## anatase-type tin dioxide
HSE06 results
computed smallest direct gap: 3.807 eV
measured: SnO2 (rutile, P42/mnm): band gap 3.7 eV (0 K)

## F8 Nb1 Sc1 (space group Amm2)
QSGW results
computed smallest direct gap: 9.716 eV

## Al2 Ga1 N4 Sc1 (space group P4mm), under an applied pressure of 4 GPa
r2SCAN results
computed smallest direct gap: 1.142 eV

## titanium disulfide (space group P6₃mc), atomically thin sheet, layer count 5
r²SCAN+D3(BJ) results
remark: doubtful: the smearing may have much effect on the result
computed smallest direct gap: 0.520 eV

## Ca1 I4 In2 (space group C2/m)
HSE06 results
computed smallest direct gap: 3.015 eV

## BaTl2Se2O8 (space group R-3m), +1.8% shear strain between [0001] and [11-20]
HSE06 results
computed smallest direct gap: 5.647 eV
energy relative to the unstrained cell: 0.155 meV/atom
shear stress: 0.155 GPa

## C14 Cl8 S2 (space group P2₁/c)
HSE06+D3 results
computed smallest direct gap: 3.100 eV

## orthorhombic barium disilicide, (010) in-plane biaxial strain of -1.6%
evGW@r²SCAN results
computed smallest direct gap: 1.521 eV
measured: BaSi2 (Pnma): smallest direct gap 1.39 eV (film, 500 nm, 295 K, direct absorption edge from photocurrent spectrum)

## Be3CdS4 (space group P-43m), on the lattice of Be3ZnS4
HSE06 results
computed smallest direct gap: 4.043 eV

## S4 Sn1 Ti1 (space group P-4m2)
GW (G₀W₀@PBEsol) results
computed smallest direct gap: 1.448 eV

## Br3 I3 K2 S1 (space group Fmm2)
HSE06 results
computed smallest direct gap: 1.862 eV

## B20 RuGe (space group P2₁3), +2% strain along [111], no Poisson relaxation
GW (G₀W₀@HSE06) results
remark: doubtful
computed smallest direct gap: 0.600 eV
measured: unstrained RuGe (B20 cubic, P213): band gap 0.15 eV (ceramic, electrical resistivity)

## Ga1 N4 Sc3 (space group Pmmn)
r²SCANh results
computed smallest direct gap: 1.520 eV

## Ag1 Ga1 Hg2 S4 (space group I-42m)
r²SCAN0+SOC results
computed smallest direct gap: 2.118 eV

## Al3 Ga1 N3 P1 (space group Amm2)
HSE06 results
computed smallest direct gap: 0.405 eV
hole mass (harmonic mean over directions): 0.335 m_e

## Al2 O5 Pb2 (space group Immm)
PBEsol results
computed smallest direct gap: 2.062 eV